[r²SCAN+U] double perovskite Ba2CoMoO6: largest local spin moment inside an integration sphere = 2.64 Bohr magnetons [measured: ordered moment 2 μB (for Co, 4 K, neutron diffraction)]
[r²SCAN] Ca2Ru5B4 (space group Fmmm): largest local spin moment inside an integration sphere = 0.72 Bohr magnetons
[r²SCAN+U+rVV10] TlMnSnBr5 (space group C2/c): largest local spin moment inside an integration sphere = 4.42 Bohr magnetons
[r²SCAN+U] MnGeO3 (space group C2/c): largest local spin moment inside an integration sphere = 4.22 Bohr magnetons [measured: ordered moment 4.29 μB (for Mn, 4 K, neutron powder diffraction)]